{"compound": "orthorhombic BaI₂", "space_group": "Pnma, no. 62", "method": "r2SCAN+D4", "lattice constant a [Å]": 8.928, "b-axis lattice constant [Å]": 5.318, "cell parameter along the c axis [Å]": 10.730, "experiment": "a = 8.922, b = 5.304, c = 10.695 Å (diffraction, on the paper's own axes)"}
{"compound": "YCd₄O₁₀B₃", "space_group": "Cm, no. 8", "method": "vdW-DF-cx", "lattice constant a [Å]": 7.915, "b-axis lattice constant [Å]": 15.711, "cell parameter along the c axis [Å]": 3.481, "β [degrees]": 99.65}
{"compound": "SmCrO₃ (samarium chromium oxide)", "space_group": "Pnma, no. 62", "method": "r2SCAN+rVV10", "lattice constant a [Å]": 5.505, "b-axis lattice constant [Å]": 7.617, "cell parameter along the c axis [Å]": 5.330, "experiment": "a = 3.86 Å (perovskite, pseudocubic cell, on the paper's own axes)"}
{"compound": "Zn₂MnBa₂As₂O₂", "space_group": "I4/mmm, no. 139", "system": "no spin", "method": "PBEsol", "lattice constant a [Å]": 3.873, "cell parameter along the c axis [Å]": 21.90, "density [g/cc]": 6.492, "mean nearest-neighbour (NN) spacing [Å]": 2.368, "experiment": "Zn2MnBa2As2O2 (I4/mmm): a = 4.243, c = 19.509 Å (295 K, powder neutron diffraction)"}
{"compound": "Hf2MoWO10", "space_group": "Pm", "system": "+0.5% biaxial strain in the (001) plane", "method": "r2SCAN", "lattice constant a [Å]": 6.465, "b-axis lattice constant [Å]": 3.782, "cell parameter along the c axis [Å]": 7.404, "density [g/cc]": 7.309, "mean nearest-neighbour (NN) spacing [Å]": 1.884, "shortest O–neighbor distance in the first coordination shell [Å]": 1.706}
{"compound": "Bi₄Te₄SeS", "space_group": "P2/m, no. 10", "system": "-0.75% uniaxial strain along [010]", "method": "HSE06+D3", "lattice constant a [Å]": 7.398, "b-axis lattice constant [Å]": 4.230, "cell parameter along the c axis [Å]": 10.52, "density [g/cc]": 7.566, "mean nearest-neighbour (NN) spacing [Å]": 3.017, "shortest Bi–neighbor distance in the first coordination shell [Å]": 3.005}
{"compound": "chalcopyrite GaAgTe₂", "method": "r2SCAN", "lattice constant a [Å]": 6.363, "cell parameter along the c axis [Å]": 12.12, "experiment": "a = 6.29 Å (chalcopyrite, X-ray diffraction)"}
{"compound": "NbZr₂C (niobium zirconium carbide)", "space_group": "Cmcm, no. 63", "system": "+3% biaxial strain in the (010) plane", "method": "PBEsol", "lattice constant a [Å]": 3.231, "b-axis lattice constant [Å]": 10.66, "cell parameter along the c axis [Å]": 7.804, "density [g/cc]": 7.099, "mean nearest-neighbour (NN) spacing [Å]": 2.366, "shortest C–neighbor distance in the first coordination shell [Å]": 2.204}